FeAs2 (Pnnm): theory against experiment

Band gap: calculated: GW (G₀W₀@PBEsol) 0.44 eV; r²SCAN 0.51 eV; GW (G₀W₀@PBE) 0.45 eV; LAK 0.75 eV; HSE 1.31 eV; B3LYP 1.70 eV; LDA 0.20 eV; GGA-PBE 0.28 eV; GGA-PBEsol 0.22 eV; PBE0 1.99 eV; GW (G₀W₀@r2SCAN) 0.49 eV; RPBE 0.28 eV; optB88-vdW 0.25 eV; vdW-DF 0.23 eV | expt.: 0.2 eV (marcasite, single crystal, electrical resistivity); 0.22 eV
Heat capacity at 300 K: calculated: r²SCAN 67.92 J/(K mol FeAs2); GGA-PBEsol 67.92 J/(K mol FeAs2); PET-OMAD-S (machine-learned potential) 68.58 J/(K mol FeAs2) | expt.: 17.8 cal/(mol K) (heat capacity, single crystal, 283 to 373 K, constant value given for the temperature range); 74.1 J/(mol K) (heat capacity, 323 K)
Formation energy: calculated: PET-OMat-S (machine-learned potential) -0.248 eV/atom; r²SCAN -0.134 eV/atom; BEEF-vdW -0.19 eV/atom; MACE-MPA-0 (machine-learned potential) -0.265 eV/atom; SevenNet-0 (machine-learned potential) -0.304 eV/atom; r2SCAN+rVV10 -0.176 eV/atom; LDA -0.323 eV/atom; HSE -0.021 eV/atom; r2SCANh -0.021 eV/atom; GGA-PBE -0.266 eV/atom; GGA-PBEsol -0.351 eV/atom | expt.: -44 kJ/mol, or -0.152 eV/atom (formation enthalpy, orthorhombic)
Entropy at 300 K: calculated: PET-OMAD-S (machine-learned potential) 80.31 J/(K mol FeAs2); r²SCAN 75.48 J/(K mol FeAs2); GGA-PBEsol 76.05 J/(K mol FeAs2) | expt.: 80.06 J/(mol K) (standard entropy, loellingite, 298 K)
Debye temperature: calculated: r2SCAN, from the elastic constants 539 K; r²SCAN 543.1 K; MACE-MPA-0+D3(BJ) (machine-learned potential) 519.2 K; PET-MAD-S 1.6 (machine-learned potential) 525.3 K; GGA-PBEsol 534.5 K; GGA-PBE 514.6 K; PET-OMAD-S (machine-learned potential) 466.1 K; vdW-DF-cx+U 521.6 K; LDA 544.3 K | expt.: 510 K (single crystal, calorimetric, specific heat)
Volume: calculated: BEEF-vdW 15.48 Å³/atom; TM 14.62 Å³/atom; vdW-DF 16.58 Å³/atom; LDA 14.39 Å³/atom; HSE 14.72 Å³/atom; SevenNet-l3i5 (machine-learned potential) 15.39 Å³/atom; GGA-PBE 15.35 Å³/atom; PET-OMat-S+D3(BJ) (machine-learned potential) 14.77 Å³/atom; SevenNet-0 (machine-learned potential) 15.34 Å³/atom; rev-vdW-DF2 15.46 Å³/atom; r²SCAN 15 Å³/atom; GGA-PBEsol 14.7 Å³/atom; PET-OMat-S (machine-learned potential) 15.31 Å³/atom; vdW-DF-cx+U 14.93 Å³/atom | expt.: 15.24 Å³/atom (diffraction); 15.23 Å³/atom (diffraction); 15.24 Å³/atom (diffraction); 15.19 Å³/atom (diffraction)
Density: calculated: LDA 7.881 g/cm³; GGA-PBEsol 7.743 g/cm³; r2SCAN+rVV10 7.57 g/cm³; r²SCAN 7.59 g/cm³; r2SCANh 7.68 g/cm³; GGA-PBE 7.442 g/cm³ | expt.: 7.4 g/cm³ (loellingite); 7.48 g/cm³ (loellingite, 298 K); 7.477 g/cm³ (loellingite, X-ray density); 7.476 g/cm³ (loellingite, 299 K, X-ray cell volume)